First-principles data

PBEsol predicts that BiGaTe3 in R3m (on the lattice of BiSbTe3) (remark: doubtful: it relaxed to a cell whose proportions differ from the given one's by over 8%) has a calculated band-gap energy of 0.0 eV.

HISS+SOC gives HfWMo₂Te₈ in C2, No. 5 a calculated band-gap energy of 0.0 eV.

r2SCAN predicts that the (100) surface of HfZrN2O in I4mm (4.0 Å film) has a calculated band-gap energy of 3.4 eV.

r2SCAN gives SrLaNb₂O₈ in I-4, No. 82 a calculated band-gap energy of 0.0 eV.

HSE06 predicts that LiRbNa₂S₂ in P4mm, No. 99 has a calculated band-gap energy of 3.0 eV.

HSE06 predicts that LiLaGe in P-62m, No. 189 has a calculated band-gap energy of 0.0 eV.

HSE06 predicts that MnNiF₆ in R-3, No. 148 has a calculated band-gap energy of 3.8 eV.

GW (G0W0 from HSE06) gives FeAsF6 in R-3 (remark: not the ground state) a calculated band-gap energy of 4.8 eV.

r2SCAN gives SrPtP₂ in Cmcm, No. 63 a calculated band-gap energy of 0.0 eV.

r2SCAN predicts that LuMg₂ in Cmcm, No. 63 has a calculated band-gap energy of 0.0 eV.

HSE06 gives LaAu₂ZnAl in I-4m2, No. 119 a calculated band-gap energy of 0.0 eV.

r²SCAN+rVV10 predicts that Sn₄SeS₃ in Pmn2₁, No. 31 has a calculated band-gap energy of 0.5 eV. Measurements on SnS0.75Se0.25 (alloy, orthorhombic, Pnma) find a smallest direct gap of 1.2 eV (film, UV-Vis transmission).

GW (G0W0 from r²SCAN) predicts that Ca2LaNbO6 in R3 has a calculated band-gap energy of 5.9 eV.

HSE06+D3 predicts that Rb₂Na₃InO₄ in Pnnm, No. 58 has a calculated band-gap energy of 3.7 eV.

DD-RSH-CAM+SOC gives baddeleyite-type ScOF a calculated band-gap energy of 8.6 eV.

HSE06 predicts that CaPtIrO6 in P-31c has a calculated band-gap energy of 1.4 eV.